Computed values

orthorhombic HfTiH3 (Cmme); DFT-r2SCAN; formation enthalpy -0.5 eV atom⁻¹
tetragonal Cs2PbCl2F4 (I4/mmm); DFT-HSE06; calculated band-gap energy 3.9 eV
orthorhombic SrBr2 (Pnnm); DFT-r2SCAN; atomic volume 38 Å^3/atom; vs measured: SrBr2 (P4/n): volume 32.22 Å³/atom (diffraction)
tetragonal LaAu2B2 (I4/mmm); DFT-PBE; calculated band-gap energy 0.0 eV
trigonal NaAlP2S6 (P-31c); r2SCAN+rVV10; formation enthalpy -0.8 eV atom⁻¹
rhombohedral Li2FeNi3O8 (R-3m), +3% uniaxial strain parallel to [0001]; PET-OMat-S (machine-learned potential); atomic volume 10 Å^3/atom
cubic BeTe (F-43m); DFT-HSE06; calculated minimum direct band gap 4.478 eV; vs measured: smallest direct gap 4.1 eV (298 K)
tetragonal Cs2PbSnCl6 (P4/mmm); DFT-PBE; lowest ω_opt(Γ) (< 0 if imaginary) -73.99 cm^-1